Experiment gives BaSe3 (P-421m) a volume of 28.15 Å³/atom (diffraction). At the r²SCAN level, tetragonal BaSe3 in P-42_1m shows a volume of 29 Å3/atom.
At the r²SCAN level, trigonal BaAu2Ga2Sn in P-3m1 shows a volume of 24 Å3/atom.